Computed values

Mn3N2 in R-3c by DFT (LDA) => electronic density of states near the Fermi level (within about 0.2 eV) 1.030 states/eV per atom, electron spin polarization in an energy window around E$_F$ -41.30 %, maximum atom-resolved spin moment 1.699 μB; vs observed: Mn3N2 (I4/mmm): ordered moment = 3.4 μB (for Mn, 11 K, neutron powder diffraction)
L12 SnPd$_3$, +2.4% (001) biaxial strain by AM05 => strain energy E$_s$ 10.30 meV per atom, mean in-plane stress σ$_∥$ (positive = tensile) 4.530 GPa
ordered Ba$_{0.5}$Sr$_{0.5}$InSn in #194 by DFT (r2SCAN) => Sr NQCC (absolute value) 12.7 MHz, highest-frequency Sr NQR line 2.11 MHz, EFG tensor eigenvalue V$_{zz}$ for In 5.04 ×10²¹ V/m², quadrupole asymmetry parameter for indium 0.00, In NQCC (absolute value) 94.1 MHz, highest-frequency In NQR line 15.7 MHz
Ca$_8$N$_4$Se in #216 by DFT (r2SCAN) => m*$_{DOS}$ (electrons) 3.8 m0, effective DOS N$_c$ (T = 300 K) 1.9e+20 cm⁻³, splitting between the lowest and second-lowest conduction bands 0.48 eV, hole effective mass 2.8 m0, density-of-states mass m$_d$* for holes 9.7 m0, 300 K effective density of valence-band states N$_V$ 7.5e+20 cm⁻³
NiAs2 in Pbca by DFT (r2SCAN) => ρλ along the worst axis 64.5 ×10⁻¹⁶ Ω m²
Pd$_2$Si(0001) [P$\bar{6}$2m]/Rb$_2$S$_3$(110) [Cmc2$_1$] stack by r2SCAN+rVV10 (remark: this method failed a lab check: work of separation) => work of separation W$_{sep}$ 0.70 J m⁻²
Tl$_3$CsSe$_2$ in #12, (401) surface by DFT (r2SCAN) => γ$_{surf}$ 0.1 J m⁻²
BiCaTlCl$_6$ in #163 by r2SCAN+rVV10 => shortest Bi–Cl bond length 2.72 Å, shortest Ca–Cl bond length 2.73 Å, shortest Tl–Cl bond length 3.16 Å
Sn$_2$CrBa$_3$O$_9$ in #12 by r2SCAN+U => m*$_{DOS}$ (electrons) 6.6 m0, effective DOS N$_c$ (T = 300 K) 4.3e+20 cm⁻³, CB1–CB2 separation within the CBM spin channel 1.58 eV, hole effective mass 5.3 m0, density-of-states mass m$_d$* for holes 5.1 m0, 300 K effective density of valence-band states N$_V$ 2.9e+20 cm⁻³
ordered PtGe$_{0.5}$Si$_{0.5}$ in #11 by DFT (r2SCAN) => heat of formation -0.6 eV per atom
Be$_4$NaAs$_3$ in #166, neutral As vacancy (V$_{As}$) (4-fold site), 32 atoms per supercell by DFT-PBEsol => total spin moment m$_s$ of the cell 0.998 μB, maximum atom-resolved spin moment 0.148 μB
Au$_6$SrGe in #166 by DFT (r2SCAN) (remark: metallic, and in good metals electrons carry most of the heat) => Pugh's ratio B/G 8.91, longitudinal sound velocity 2.89 km s⁻¹, shear-wave speed c$_s$ 0.90 km s⁻¹, average acoustic velocity 1.03 km s⁻¹, T$_{Debye}$ 109 K, amorphous limit of the lattice thermal conductivity 0.33 W/(m·K)
In$_2$Ca$_3$Si$_3$O$_{12}$ garnet, substitutional P on the Si site (P$_{Si}$) by r2SCAN with HSE06 band edges (remark: further charges may be stable) => unpaired electron count at charge +1 0.00, unpaired electron count at charge 0 1
YIr4B4 in P42/n by r2SCAN+SOC (remark: The undoped crystal's own electrons and holes change the coefficient by 10 μV/K or more up to 10²¹ per cm³ at 300 K, up to 10²¹ at 600 K and up to 10²¹ at 900 K, and the second set's often at heavier doping and lower temperature too. Those values hang on the overlap, and on giving electrons and holes the same relaxation time. r2SCAN can close a real gap. HSE06 gives these bands no gap) => intrinsic a-axis thermopower at 300 K -3 μV/K, intrinsic a-axis thermopower at 600 K -16 μV/K, intrinsic a-axis thermopower at 900 K -26 μV/K, Seebeck tensor component S$_{cc}$ at 300 K without doping 14 μV/K, Seebeck tensor component S$_{cc}$ at 600 K without doping 22 μV/K, Seebeck tensor component S$_{cc}$ at 900 K without doping 32 μV/K
SnRh$_2$Sc in #139 by DFT (r2SCAN) => bare intraband plasma frequency ħω_p 4.80 eV, lowest principal unscreened plasma frequency 2.55 eV, lowest plasmon excitation energy 13.95 eV, absorptance averaged over the solar spectrum in the opaque limit 47 %, visible light transmittance of a 10 nm film 27 %, bandwidth of hyperbolic dispersion 0.12 eV
Sb(0001) on Ti-ended PbTiO3(100) (tetragonal perovskite structure) by r2SCAN+rVV10 (remark: this method failed a lab check: a work of adhesion's change between two substrates) => work of separation W$_{sep}$ 0.44 J m⁻², min(W$_{sep}$, 2γ_metal) 0.44 J m⁻², contact angle θ 63 deg
AlGa$_2$Y$_2$N$_5$ in #166, in the Y$_2$Sc$_2$AlN$_5$ lattice by hybrid DFT (HSE06) (remark: without LO-TO splitting) => highest phonon wavenumber at q = 0 (without LO–TO splitting) 648 cm^-1
Ca2AmSbO6 in Pc by DFT (r2SCAN) => depth of the other spin channel's band edge below the valence band maximum 1.79 eV, E$_{CBM}$(opposite spin) − E$_{CBM}$ 2.12 eV
AgGa6Sn in P-1 by DFT (r2SCAN) => EFG tensor eigenvalue V$_{zz}$ for Ag -5.40 ×10²¹ V/m², quadrupole asymmetry parameter for silver 0.17, EFG tensor eigenvalue V$_{zz}$ for Sn -12.8 ×10²¹ V/m², quadrupole asymmetry parameter for tin 0.19
IrSrGe$_2$ in #166 by r2SCAN+rVV10 (remark: doubtful: it includes the strain energy of another functional's geometry) => heat of formation -0.6 eV per atom
Mg$_3$MnO$_8$B$_2$ in #12, (11$\bar{1}$) surface, terminated by O over O and O, from the bulk band edges by hybrid DFT (HSE06) => surface electron affinity (EA) 4.6 eV
BaSr2Zn in P4/mmm, (110) surface, 11.2 Å film by hybrid DFT (HSE06) (remark: doubtful: it includes the strain energy of another functional's geometry) => γ$_{surf}$ 0.4 J m⁻²
ThCeO$_4$ in #186 by r2SCAN+rVV10 => mass density 8.63 g/cm³, cohesive energy of the solid 7.55 eV per atom
In$_2$CeCsI$_6$ in #146 by r2SCAN+U => calculated E$_g$^dir 1.48 eV